DFT results

## La3NiRh (C2/m)
DFT-r2SCAN results
reflectance at a wavelength of 450 nm: 48 %
reflectance at a wavelength of 550 nm: 54 %
reflectance at a wavelength of 633 nm: 56 %
reflectance at a wavelength of 650 nm: 56 %

## C15 UMn2
DFT-r2SCAN results
Re ε_r at 633 nm wavelength: -7.6
imaginary dielectric function ε_2(633 nm): 29

## Heusler Rh2MnSn
revPBE+D3 results
cell volume per atom: 14.8 Å³/atom
measured: volume 15.27 Å³/atom (diffraction)

## Cd5SSe3Te (I4mm)
LAK results
DOS near E_F (about ±0.2 eV): 0.063 states/eV per atom

## Au2O(SeO3)2 (Pba2), C on O's site, site 2a at 0 0 0.69, in equilibrium with the phases into which the crystal would decompose
r2SCAN+rVV10 with HSE06 band edges results
remark: further charges may be stable
defect formation energy at mid-gap: 4.26 eV

## WNi14Ga (P4/mmm)
DFT-r2SCAN results
cell volume per atom: 10.9 Å³/atom

## La2InSn (Imma)
DFT-r2SCAN results
density of states at the Fermi level: 0.59 per eV per atom

## Sc7Zr (Pmm2)
DFT-r2SCAN results
elastic stiffness C11: 114 GPa
elastic stiffness C12: 29.5 GPa
elastic stiffness C13: 42.6 GPa
elastic stiffness C22: 116 GPa
elastic stiffness C23: 30.9 GPa
elastic stiffness C33: 112 GPa

## zinc-blende SiGe (F-43m), As on Si's site next to Ga on Si's site, an ordered alloy
DFT-r2SCAN results
remark: As_Si–Ga_Si(0) can rearrange into a lower defect
energy of the lowest-lying structure found with net charge 0 and pair distance 5.55 Å, referenced to the closest pair: 0.08 eV

## Sc4Nb2In3C3 (C2/c)
DFT-r2SCAN results
average Bader charge of Sc: 1.59 e
average Bader charge of Nb: 1.26 e
average Bader charge of In: -0.89 e
average Bader charge of C: -2.07 e

## Y2Rh3PdGa4 (P-4m2)
DFT-r2SCAN results
Re ε_r at 633 nm wavelength: -4.3
imaginary dielectric function ε_2(633 nm): 13

## ditantalum silicide (Ta2Si) (I4/mcm)
DFT-r2SCAN results
⟨v_F²⟩^(1/2): 0.41 ×10⁶ m/s
electron–phonon coupling-weighted log-average phonon energy ħω_log: 15 meV
ħω̄_2: 19 meV
λ⟨ω²⟩: 150 meV²
median phonon energy weighted by α²F(ω)/ω: 15 meV
energy of the highest-frequency phonon mode: 55 meV